Calculations on NiCu$_{2}$Al$_{3}$ (P4/mmm, no. 123) with DFT-r2SCAN yield a density of states within about 0.2 eV of the Fermi level of 0.195 states/eV per atom. Calculations on TaNbC$_{2}$ (P4/mmm, no. 123) with DFT-PBEsol yield a density of states within about 0.2 eV of the Fermi level of 0.335 states/eV per atom, a mean Fermi velocity of 8.669 10⁵ m/s, a shear modulus (Hill average) of 242.8 GPa, a Young's modulus (Hill average) of 586.2 GPa, an elastic constant C11 of 637.9 GPa and an elastic constant C12 of 249.0 GPa. With DFT-r2SCAN, we obtain for hexagonal NiTe a density of states within about 0.2 eV of the Fermi level of 0.614 states/eV per atom, a shear modulus (Hill average) of 34.51 GPa, a Young's modulus (Hill average) of 93.41 GPa, an elastic constant C11 of 168.2 GPa, an elastic constant C12 of 92.29 GPa and an elastic constant C13 of 71.93 GPa. With DFT (LDA), we obtain for YRu2Si2 (I4/mmm) a density of states within about 0.2 eV of the Fermi level of 0.505 states/eV per atom. With LDA (VWN), we obtain for delta-HfN a density of states within about 0.2 eV of the Fermi level of 0.301 states/eV per atom, a mean Fermi velocity of 11.03 10⁵ m/s, a Drude plasma energy (mean over directions) of 9.298 eV and a resistivity times mean free path, ρλ (mean over directions) of 6.495 10⁻¹⁶ Ω m². As measured, HfN (Fm-3m) has a plasma energy of 8.01 eV (film, 295 K, Drude-Lorentz fit to published optical spectra). With AM05, we obtain for K$_{2}$MoCl$_{3}$Br$_{3}$ (R3m, no. 160) a density of states within about 0.2 eV of the Fermi level of 0.622 states/eV per atom, a spin polarisation near the Fermi level of 100 % and a largest spin moment on one atom of 1.711 μB. Calculations on hexagonal ReB$_{2}$ (8 GPa) with DFT-r2SCAN yield a density of states within about 0.2 eV of the Fermi level of 0.194 states/eV per atom. Calculations on a (100)-oriented ZrMoIr$_{2}$Si$_{2}$ surface (Pmn2$_{1}$, no. 31) (film 3.8 angstroms in thickness) with DFT-r2SCAN yield a density of states within about 0.2 eV of the Fermi level of 0.733 states/eV per atom. With DFT-PBEsol, we obtain for cubic ZrC (1.5 GPa) a density of states within about 0.2 eV of the Fermi level of 0.153 states/eV per atom, a mean Fermi velocity of 5.636 10⁵ m/s, a shear modulus (Hill average) of 174.0 GPa, a Young's modulus (Hill average) of 421.4 GPa, an elastic constant C11 of 512.8 GPa and an elastic constant C12 of 107.7 GPa. In the lab, ZrC (Fm-3m) at ambient pressure shows a Young's modulus of 400 GPa (298 K), a C11 of 472 GPa (single crystal, 298 K, carbon-deficient, ZrC0.89 to ZrC0.94) and a C12 of 98.7 GPa (single crystal, 298 K, carbon-deficient, ZrC0.89 to ZrC0.94). In the lab, ZrC (cubic, Fm-3m) at ambient pressure shows a shear modulus of 170 GPa (293 K, polycrystal average from single-crystal data). Calculations on Cu$_{2}$MoRu (P4/mmm, no. 123) (in the unit cell of Ti$_{2}$MoRu) with PBEsol+SOC yield a density of states within about 0.2 eV of the Fermi level of 1.010 states/eV per atom and a mean Fermi velocity of 3.302 10⁵ m/s. With LDA (VWN), we obtain for fluorite-type CoSi2 (Fm-3m) (at 5 GPa) a density of states within about 0.2 eV of the Fermi level of 0.329 states/eV per atom and a mean Fermi velocity of 7.693 10⁵ m/s. Calculations on Zr (Fm-3m) with DFT-r2SCAN yield a density of states within about 0.2 eV of the Fermi level of 1.423 states/eV per atom, a mean Fermi velocity of 4.941 10⁵ m/s, a Drude plasma energy (mean over directions) of 6.547 eV, a resistivity times mean free path, ρλ (mean over directions) of 6.170 10⁻¹⁶ Ω m² and an energy relative to the hcp structure of 58.10 meV/atom. With DFT-r2SCAN, we obtain for Cu$_{2}$PdH$_{2}$ (I4/mmm, no. 139) a density of states within about 0.2 eV of the Fermi level of 0.215 states/eV per atom. With DFT-PBEsol, we obtain for rock-salt ScAs (+2.4% biaxial (001) strain at constant perpendicular cell length) a density of states within about 0.2 eV of the Fermi level of 0.139 states/eV per atom, a Drude plasma energy (mean over directions) of 2.909 eV, a Drude plasma energy (in the basal plane) of 2.861 eV, a Drude plasma energy (along c) of 3.002 eV, a resistivity times mean free path, ρλ (mean over directions) of 41.42 10⁻¹⁶ Ω m² and a resistivity times mean free path, ρλ (in the basal plane) of 42.60 10⁻¹⁶ Ω m². Calculations on HfNbSi$_{2}$ (P4/mmm, no. 123) with optB86b-vdW yield a density of states within about 0.2 eV of the Fermi level of 0.629 states/eV per atom and a mean Fermi velocity of 3.952 10⁵ m/s. With DFT-PBE, we obtain for Ti$_{2}$HfCN$_{2}$ (I4/mmm, no. 139) a density of states within about 0.2 eV of the Fermi level of 0.370 states/eV per atom.